Calculated properties

compound, space group, theory, volume per atom [Å³/atom], experiment
hcp Cd, P63/mmc, DFT-r2SCAN, 22, volume = 21.59 Å³/atom (diffraction)